Simulation summary

At the optB88-vdW level, GeZr2O6 [No. 21] shows a calculated minimum vertical band gap of 4.466 eV.

At the r2SCAN+rVV10 level, intermetallic K3AuSn4 [No. 59] (remark: or more) shows an effective hole mass mh* along the direction of largest mass of 50 mₑ.

At the r2SCAN+rVV10 level, TlLaTe2 [Fm-3m] shows a total magnetic moment per atom of 0.00 Bohr magnetons per atom.

At the r2SCAN level, KNaO [P-43m] shows a density of 2.46 g/cc, an E_hull (compound itself excluded from the hull) of 58 meV atom⁻¹ and a crystal binding energy relative to isolated atoms of 2.79 eV atom⁻¹.

According to LDA, the hafnium tantalum carbide HfTa2C3 [No. 139] has an electronic DOS in a window of about ±0.2 eV centered on the Fermi energy of 0.284 states/eV per atom.

According to rev-vdW-DF2, ordered GeS0.5Te0.5 [No. 160] has a mh* (harmonic average over directions) of 0.223 mₑ, a Voigt–Reuss–Hill shear modulus of 24.82 GPa, a Hill Young's modulus EH of 61.55 GPa, an elastic stiffness coefficient c11 of 100.1 GPa and an elastic stiffness coefficient c12 of 27.41 GPa.

According to r2SCAN, KSiBO4 [No. 82] has a formation enthalpy of -2.70 eV atom⁻¹.

At the r2SCAN, harmonic level, cesium hexafluorohafnate (Cs2HfF6) [No. 225] shows a min ω_opt(Γ) (r2SCAN, < 0 if imaginary) of 33 cm^-1, a highest Γ-point phonon frequency without LO-TO splitting (r2SCAN) of 586 cm^-1, a lowest phonon frequency at cell-doubling wave vectors from r2SCAN (negative values denote imaginary modes) of 22 cm^-1, a r2SCAN most negative phonon frequency (0 if no imaginary modes) of 0 cm^-1, a maximum phonon frequency (r2SCAN) of 586 cm^-1 and a mean phonon wavenumber at the r²SCAN level of 198 cm^-1.

According to r2SCAN, the sodium tungsten rhenium oxide Na2WReO6 [No. 225] has a formation enthalpy of -2.09 eV atom⁻¹.

According to rev-vdW-DF2, a sheet of SnGe3AsS2Cl [Pm] (1 layer) has an energy of cleavage of 0.40 J/m2.

At the PBEsol level, ω-titanium (-0.5% biaxial strain in the (0001) plane) shows a lowest zone-center optical phonon frequency (negative if imaginary) of 136.2 cm^-1, a phonon-limited basal-plane resistivity at 300 K of 47.10 uOhm cm, a c-axis electron-phonon resistivity at 300 K of 47.82 uOhm cm, an EPC constant λ of 0.483 and an electron mean free path at 300 K of 3.224 nm. Experimentally, unstrained Ti (P63/mmc) has a resistivity of 48 μΩ cm (single crystal, along c, 273 K) and an electron–phonon coupling constant of 0.38 (by McMillan's formula, from Tc and Debye temperature, mu* = 0.13). Experimentally, unstrained Ti (α, hexagonal close-packed, P63/mmc) has a resistivity of 45.35 μΩ cm (single crystal, in the basal plane, 298 K).

According to the free ion's multiplets, the samarium gold germanide SmAu2Ge2 [No. 139] has a free-ion μ_eff of the f ion at 300 K of 1.6 μB.

According to GW (G0W0 from PBE), wurtzite gallium nitride [No. 186] has a calculated minimum vertical band gap of 3.118 eV. Experimentally, it has a band gap of 3.39 eV (bulk).

At the HSE (33% exact exchange) defect energies in mass action level, ZnTe:P,S ([P] = 10^17 cm⁻³, [S] = 10^17.5 cm⁻³) grown at 900 °C with anion share 0.2 shows a log10 p (cm^-3) of 16.97, a decimal logarithm of the compensation charge density in cm⁻³ of 12.88 and a μ − μ_sat of -0.902 eV.

At the PBEsol+DMFT at 600 K with a fixed double counting level, intermetallic Zr4CoNi5Sn4 [No. 111] (double counting: fixed, kelvin: 600) shows a magnetic-ion share of the DMFT DOS at the gap edge where that share is smaller (0 if gapless or if a wide band sets the gap) of 0.0 %.

At the optB86b-vdW level, HfNbGe2 [P4/mmm] shows a mean atomic volume of 19.0 Å³ per atom.

At the r2SCAN level, the iron nickel hydride FeNi3H [No. 221] shows a density of 8.46 g/cc, an E_hull (compound itself excluded from the hull) of 46 meV atom⁻¹, a crystal binding energy relative to isolated atoms of 4.25 eV atom⁻¹ and a total density of states (TDOS) at EF of 0.29 per eV per atom.

At the r2SCAN level, intermetallic Pd6PtHg2Tl [No. 65] shows a crystal binding energy relative to isolated atoms of 3.51 eV atom⁻¹ and a total density of states (TDOS) at EF of 0.33 per eV per atom.

At the r2SCAN level, intermetallic PtCu2Zn [No. 123] shows a mean atomic volume of 12.9 Å³ per atom.

At the r2SCAN level, YCuAl3 [I4mm] shows a formation enthalpy of -0.49 eV atom⁻¹.

At the PBEsol level, cubic BaCl2 [Fm-3m] shows a Voigt-Reuss-Hill Poisson ratio ν_VRH of 0.328, a polycrystalline longitudinal sound velocity of 3.736 km/s, a polycrystalline shear wave velocity of 1.892 km/s and a θD from elastic constants of 200.1 K.

At the GW (G0W0 from PBE) level, 2H-tin disulfide (+1% biaxial strain in the (0001) plane) shows a calculated minimum vertical band gap of 2.178 eV. As measured, unstrained SnS2 (P-3m1) has a smallest direct gap of 2.88 eV (optical measurement).

According to PBE, vacancy-ordered double perovskite cesium hexachlorostannate (111) (18.6 Å film) has an E_surf of 0.06 J/m2.

According to r2SCAN, As2TeSe2 [No. 5] has a mean atomic volume of 30.6 Å³ per atom.

At the HSE06 level, intermetallic BaCa2Bi2 [No. 164] shows a calculated band gap of 1.61 eV.

At the r2SCAN, from the optical spectrum level, intermetallic Ca2Hg [No. 62] shows a plasma frequency of the Drude term of 2.91 eV.

At the r2SCAN+D4 level, Cu2O2S [No. 82] shows a formation enthalpy of -0.72 eV atom⁻¹.

At the PBE+D3(BJ) level, Pt3S2Se4 [No. 156] (+1.5% biaxial strain in the (0001) plane, other dimensions held) shows a strain energy of 6.898 meV atom⁻¹ and an avg. in-plane stress (+ = tension) of 3.708 GPa.

According to r2SCAN, the lanthanum thallium carbide La3TlC [No. 221] has a formation enthalpy of -0.42 eV atom⁻¹.

At the r2SCAN+rVV10 level, ordered Ga0.5Al0.5F2 [No. 123] shows a total magnetic moment per atom of 0.00 Bohr magnetons per atom.

At the PBE+U level, the potassium lithium cobalt oxide KLiCoO2 [No. 12] shows a mean atomic volume of 13.2 Å³ per atom.

According to r2SCAN+rVV10, Na2CuP [Cmcm] has a mean atomic volume of 19.1 Å³ per atom. In experiments on it, the volume is 20.05 Å³/atom (diffraction).